HoRu2Si2 [I4/mmm] | PBEsol, quasi-harmonic to first order, at constant pressure, with the electrons' part, if any | heat capacity at constant pressure at 300 K by PBEsol: 112.5 J/(mol K)
monoclinic CrHo2O6 [C2/c, monoclinic] | r2SCAN, quasi-harmonic to first order, at constant pressure, with the electrons' part, if any | heat capacity at constant pressure at 300 K by r2SCAN: 174.6 J/(mol K)
tetragonal N4ScTi3 [I4/mmm, tetragonal] | a learned potential, harmonic, on a structure that the potential relaxed and DFT didn't | ratio of the lowest phonon gap's upper edge to its lower (1 if there is no gap) by a learned potential: 1.15 | zero-point energy by a learned potential: 75.7 meV per atom | vibrational entropy at 298 K by a learned potential: 114.4 J/(mol K)
trigonal BeGe2Ir2 [P-3m1, trigonal], element: Ge | PBEsol, harmonic | ratio of the lowest phonon gap's upper edge to its lower (1 if there is no gap) by PBEsol: 1.71 | zero-point energy by PBEsol: 33.9 meV per atom | vibrational entropy at 298 K by PBEsol: 168.5 J/(mol K) | mean frequency of Ge's vibrations by PBEsol: 187 cm⁻¹ | mean force constant of Ge by PBEsol: 162 N/m | root-mean-square displacement of Ge along one axis at 0 K by PBEsol: 0.0383 Å
rock-salt scandium monosulphide (ScS) [Fm-3m, cubic] | PBEsol | mean linear thermal expansion coefficient at 300 K: 12.43 10⁻⁶/K | mean Grüneisen parameter at 300 K: 1.873 | heat capacity at constant pressure at 300 K: 46.36 J/(mol K) | entropy at 298.15 K: 52.86 J/(mol K)
SrCaTl16 [P4/mmm] | PBEsol, quasi-harmonic to first order, at constant pressure, with the electrons' part, if any | heat capacity at constant pressure at 300 K by PBEsol: 482 J/(mol K)
RbPdAuCl4 [P21/c] | PET-MAD, harmonic, on a structure that the potential relaxed and DFT didn't | ratio of the lowest phonon gap's upper edge to its lower (1 if there is no gap) by a learned potential: 1.11 | zero-point energy by a learned potential: 26.8 meV per atom | vibrational entropy at 298 K by a learned potential: 295.4 J/(mol K)
w-boron nitride (BN) | PBE | lowest optical phonon at the zone centre (negative if imaginary): 471.8 cm⁻¹ | mean linear thermal expansion coefficient at 300 K: 1.774 10⁻⁶/K | thermal expansion coefficient across the c axis at 300 K: 1.751 10⁻⁶/K | thermal expansion coefficient along the c axis at 300 K: 1.822 10⁻⁶/K | mean Grüneisen parameter at 300 K: 0.861 | heat capacity at constant pressure at 300 K: 16.658 J/(mol K) [experiment: linear thermal expansion coefficient = 2.7 10⁻⁶/K (wurtzite, 296 K), linear thermal expansion coefficient = 2.3 10⁻⁶/K (wurtzite, in the basal plane, 300 K), linear thermal expansion coefficient = 2.6 10⁻⁶/K (wurtzite, along c, 300 K), heat capacity = 16.51 J/(mol K) (w-BN (wurtzite), 300 K)]
indium monophosphide (InP) | PBEsol | mean linear thermal expansion coefficient at 300 K: 4.508 10⁻⁶/K | mean Grüneisen parameter at 300 K: 0.610 | heat capacity at constant pressure at 300 K: 45.32 J/(mol K) | entropy at 298.15 K: 64.54 J/(mol K) [experiment: linear thermal expansion coefficient = 4.5 10⁻⁶/K (cubic), Grüneisen parameter = 0.6 (high-temperature value, thermal expansion), heat capacity = 45.44 J/(mol K) (cubic), standard entropy = 59.8 J/(mol K) (298.15 K, evaluated compilation)]
Nb2Mo2O11 [C2/m] | a learned potential, harmonic, at constant volume, on a structure that the potential relaxed and DFT didn't | harmonic heat capacity at 298 K by a learned potential: 272 J/(mol K)
filled skutterudite Fe4LaSb12, double counting: fixed, kelvin: 600 | PBEsol+DMFT at 600 K with a fixed double counting, paramagnetic | paramagnet's gap by DMFT: 0.0 eV | mass enhancement by DMFT: 1.4 | electronic heat capacity coefficient γ by DMFT, per formula unit: 65.3 mJ/(mol K²) | paramagnet's largest lasting local moment along one axis by DMFT: 0.4 μB | largest instantaneous local moment along one axis by DMFT: 1.71 μB [experiment: Fe4LaSb12 (Im-3): band gap = 0 eV (a metal, no gap), Sommerfeld coefficient = 122.1 mJ/(mol K²) (at low temperatures, by thermal-relaxation calorimetry, on a polycrystal)]
Ga3Si5P2 [Pmm2] | PBEsol, quasi-harmonic to first order, at constant pressure, with the electrons' part, if any | heat capacity at constant pressure at 300 K by PBEsol: 214 J/(mol K)